DFT results

H3 K1 O6 P2 in P2_1/c was studied in HSE06, where its computed E_gap equals 7.36 eV.
A freestanding sheet of Hf2 S10 Sn2 Zr1 in Cm (layer count 2) was studied in HSE06+D3(BJ), where its computed E_gap equals 1.62 eV.
Within HSEsol, Ba1 Hf2 Pb1 S6 in Pmn2_1 is found to have a computed E_gap of 1.76 eV.
Ga2 Ge1 Mg1 O6 in R3 (in the MgGa2SnO6 lattice) was studied in DD-r2SCANH, where its computed E_gap equals 5.36 eV.
Within r2SCAN, La6As3P in Cm is found to have a computed E_gap of 0.00 eV.
Hg1 S2 Zn1 in P-4m2 was studied in PBEsol, where its computed E_gap equals 0.48 eV.
Am1 Gd1 O6 Ra2 in Fm-3m was studied in HSE06, where its computed E_gap equals 3.26 eV.
FeSn2 in I4/mcm (-0.8% biaxial strain in the (001) plane) was studied in r2SCAN+rVV10, where its computed E_gap equals 0.00 eV.
Within HSE06, C10H7F3O3 in P-1 is found to have a computed E_gap of 3.77 eV.
Within DD-r2SCANH with spin-orbit coupling, Cs1 Cu1 S3 Zr1 in Cmcm (using the r²SCAN-relaxed structure) is found to have a computed E_gap of 1.74 eV. Experimentally, Cs1 Cu1 S3 Zr1 (Cmcm) has a band gap of 1.42 eV (diffuse reflectance).
Ag1 As1 Ba2 Li2 Te2 in P-3m1 was studied in DD-RSH-CAM with spin-orbit coupling, where its computed E_gap equals 1.37 eV.
Cd1 Hg1 Te4 Zn2 in Pm was studied in revPBE0, where its computed E_gap equals 1.89 eV.